Computed values

Task: estimate the r2SCAN+rVV10 result for C20H18N2O6 in P-1.
Answer: mean atomic volume 8.8 Å³/atom
In experiments on it, the volume is 9.69 Å³/atom (293 K, diffraction).

Task: estimate the r2SCAN meta-GGA result for Ga3Co3MoTi in P-4m2.
Answer: mean atomic volume 12.9 Å³/atom